Calculated properties

* Ni₆Zn₅In in Immm: r²SCAN interband ε2 (0.5 eV) 28, interband ε2 (0.75 eV) 25, interband ε2 (1 eV) 21, interband ε2 (1.25 eV) 21, interband ε2 (1.5 eV) 19, interband ε2 (2 eV) 11
* KSn₂Br₅ in I4/mcm: r2SCAN+rVV10 elastic constant (C11) 31.5 GPa, elastic constant (C12) 13.3 GPa, elastic constant (C13) 9.7 GPa, elastic constant (C33) 24.6 GPa, elastic constant (C44) 9.3 GPa, elastic constant (C66) 15.5 GPa
* Ti₂AgAl₃ in R-3m, V_Ag×, 24-atom cell, from the pure elements: MS-PBEl (remark: doubtful: it includes the strain energy of another functional's geometry) formation energy 0.9 eV
* ZnInGaO₄ in R3m, As_O, site 3a at 0 0 0.36, in the growth that favours it most: r2SCAN with HSE06 band edges (remark: further charges may be stable) formation energy with Fermi level at valence band top (charge +3) -2.07 eV, formation energy with Fermi level at valence band top (charge 0) 3.81 eV, formation energy with Fermi level at valence band top (charge -1) 6.44 eV
* YVS₄ in P-1: r2SCAN+rVV10 electrons per atom (filled shells, Y 4d) 1.8, electrons per atom (filled shells, V 3d) 3.7, band centre from the valence band top (filled shells, V 3d) -2.40 eV, electrons per atom (filled shells, S 3p) 4.5, band centre from the valence band top (filled shells, S 3p) -2.00 eV
* CaSb₂F₁₂ in C2: r2SCAN and r2SCAN+rVV10 (remark: signs depend on the cell's orientation) Pockels coefficient (r63) -0.04 pm/V, Pockels coefficient (r43) -0.01 pm/V
* FeS in P6₃/mmc, on the lattice of VS: r2SCAN+rVV10 net magnetic moment 1.7 μB/atom
* Ta₃Mo in Immm: r²SCAN elastic constant (C11) 327 GPa, elastic constant (C12) 169 GPa, elastic constant (C13) 156 GPa, elastic constant (C22) 306 GPa, elastic constant (C23) 172 GPa, elastic constant (C33) 336 GPa
* Ca₂AuN in R3m: HSE volume 21 Å³/atom; vs experiment: Ca2AuN (Cmcm): volume = 19.89 Å³/atom (diffraction)
* ordered Mg₀.₆Zn₀.₄O in C2/m: r²SCAN volume 11 Å³/atom
* PrTbH₂Br₄ in P-6m2: r2SCAN+rVV10 (remark: 4f levels left out) energy above hull 10 meV/atom, density 5.53 g/cm³
* Na₃Sr₃Sb₂P in P-62m: HSE calculated band gap 1.8 eV
* scheelite-type BaMoO₄, V_O, in the growth that favours it most: r2SCAN with HSE06 band edges (remark: further charges may be stable) formation energy with Fermi level at valence band top (charge +2) -5.25 eV, formation energy with Fermi level at valence band top (charge +1) -1.64 eV, formation energy with Fermi level at valence band top (charge 0) 1.90 eV, formation energy with Fermi level at valence band top (charge -1) 7.24 eV
* In₄Sn in C2/m: r²SCAN field gradient Vzz (Sn) 7.63 ×10²¹ V/m², field gradient's asymmetry (Sn) 0.19
* ordered Cu₂Cd₀.₅Zn₀.₅GeO₄ in P2/c: HSEsol formation energy -1.2 eV/atom
* BaPdPtSn in R3m: r²SCAN (remark: metallic, and in good metals electrons carry most of the heat) bulk over shear modulus 2.58, longitudinal sound speed 3.33 km/s, transverse sound speed 1.69 km/s, mean sound speed 1.89 km/s, Debye temperature 190 K, minimum lattice thermal conductivity 0.43 W/(m K)